Simulation summary

compound & space group & system & measured & functional & result \\
\hline
AlGaBP$_3$ & P3m1, No. 156 & under 8 GPa pressure & - & HSE & calculated smallest valence-to-conduction band gap at the same k-point 2.187 eV \\
ZnPb$_2$SSe$_2$ & Imm2, No. 44 & - & - & HSE & calculated smallest valence-to-conduction band gap at the same k-point 2.018 eV \\
AlGa$_2$NP$_2$ & Imm2, No. 44 & (001)-plane biaxial strain: -2% & - & SCAN & calculated smallest valence-to-conduction band gap at the same k-point 0.480 eV \\
Al$_2$Ga$_3$AsN$_2$P$_2$ & Cm, No. 8 & - & - & HISS+SOC & calculated smallest valence-to-conduction band gap at the same k-point 0.651 eV \\
C$_4$O$_6$ & P2$_1$/c, No. 14 & - & - & DD-RSH-CAM+SOC & calculated smallest valence-to-conduction band gap at the same k-point 7.163 eV; median optical excitation energy 14.78 eV \\
InS & R3m, No. 160 & under biaxial strain of -3.6% in the (0001) plane, other dimensions fixed & unstrained InS (orthorhombic, Pnnm): smallest direct gap = 2.58 eV (single crystal, 10 K, optical absorption) & HSE06+D3(BJ) & calculated smallest valence-to-conduction band gap at the same k-point 2.256 eV \\
LiAs3O8 & C2/m & - & - & HSE & calculated smallest valence-to-conduction band gap at the same k-point 3.466 eV \\
ordered Sn$_{0.5}$Ge$_{0.5}$S$_{0.5}$Se$_{0.5}$ & P2$_1$/m, No. 11 & (001)-plane biaxial strain: -2% & - & r2SCAN+rVV10 & calculated smallest valence-to-conduction band gap at the same k-point 0.794 eV \\